DFT-r2SCAN run on tetragonal Co4 Ga2 V1 Zr1 in P4/mmm, No. 123 finished: net moment = 0.00 μB per atom
DFT-r2SCAN run on KLi2Sb in Fm-3m finished: net moment = 0.00 μB per atom
DFT-r2SCAN run on tetragonal B2 C1 Ce1 Pt2 in I4/mmm, No. 139 finished: net moment = 0.00 μB per atom
DFT-r2SCAN run on tetragonal Br1 Cu2 Gd1 I4 in I4/m, No. 87 finished: net moment = 0.00 μB per atom
DFT-r2SCAN run on orthorhombic Mn1 Si1 Y1 in Pnma, No. 62 finished: net moment = 0.00 μB per atom
DFT-r2SCAN run on ZrOsSi in P-62m finished: net moment = 0.00 μB per atom
DFT-r2SCAN run on cubic B1 Ce2 Os6 in Fm-3m, No. 225 finished: net moment = 0.00 μB per atom
r2SCAN+rVV10 run on orthorhombic Co2P finished: net moment = 0.00 μB per atom
DFT-r2SCAN run on tetragonal Li1 Mg1 Pt2 Sb2 in I-42d, No. 122 finished: net moment = 0.00 μB per atom
rev-vdW-DF2 run on monoclinic As2 Ge2 Sn3 Te5 in Cm, No. 8 finished: net moment = 0.00 μB per atom
r2SCAN+U run on rhombohedral Mn5 O32 Re6 Sr6 in R-3, No. 148 (remark: the magnetic order is undecided) finished: net moment = 0.10 μB per atom
r2SCAN+U run on rhombohedral Fe1 Na1 O2 in R3, No. 146 finished: net moment = 0.00 μB per atom [observed: Fe1 Na1 O2 (R-3m): saturation moment per atom 1.25 μB (in a saturating field, pulsed-field magnetization to 25 T)]
r2SCAN+rVV10 run on Y5IrPt2As2 in Cmcm finished: net moment = 0.00 μB per atom
DFT-PBE run on rhombohedral Br1 Cd1 Cl1 in R3m, No. 160 finished: net moment = 0.00 μB per atom
DFT-r2SCAN run on tetragonal Mn4 P2 Zr1 in P4/nmm, No. 129 finished: net moment = 0.00 μB per atom
DFT-PBE run on Cs2CdTe2 in Cmc21 finished: net moment = 0.00 μB per atom
r2SCAN+rVV10 run on monoclinic As1 Ba1 S3 in P21/c, No. 14 finished: net moment = 0.00 μB per atom
DFT-r2SCAN run on CsPbSn in P1 finished: net moment = 0.00 μB per atom
DFT-r2SCAN run on MnPdAs2 in P-3m1 finished: net moment = 0.00 μB per atom
r2SCAN+rVV10 run on LuAgTe2 in P3m1 finished: net moment = 0.00 μB per atom
DFT-r2SCAN run on Ag2SrSnS4 in I222 finished: net moment = 0.00 μB per atom
r2SCAN+U run on monoclinic As2 F10 Mn3 Sr5 in Cm, No. 8 (remark: the magnetic order is undecided) finished: net moment = 0.25 μB per atom
DFT-PBE run on orthorhombic Al1 Cs1 F6 Mg1 in Imma, No. 74 finished: net moment = 0.00 μB per atom
DFT-HSE06 run on rhombohedral Br1 Ca2 N1 in R-3m, No. 166 finished: net moment = 0.00 μB per atom
DFT-r2SCAN run on orthorhombic B1 Ru1 U1 in Pnma, No. 62 (remark: the magnetic order is undecided) finished: net moment = 0.58 μB per atom
DFT-r2SCAN run on monoclinic Ag3 C6 Co1 N6 in C2/m, No. 12 finished: net moment = 0.00 μB per atom
r2SCAN+rVV10 run on Cs2HfCl6 in P-3m1 finished: net moment = 0.00 μB per atom
DFT-r2SCAN run on SrCa2Mg6N6 in P-31m finished: net moment = 0.00 μB per atom
DFT-r2SCAN run on tetragonal Pt1 Sc1 Ti2 in P42/mmc, No. 131 (remark: the magnetic order is undecided) finished: net moment = 0.31 μB per atom
DFT-r2SCAN run on orthorhombic Cd1 Hg1 Rh1 in Pmmm, No. 47 finished: net moment = 0.00 μB per atom
DFT-r2SCAN run on tetragonal As3 Ge1 Hf2 in P-4m2, No. 115 finished: net moment = 0.00 μB per atom
r2SCAN+U run on triclinic Cr2 Li1 O7 V1 in P1, No. 1 finished: net moment = 0.36 μB per atom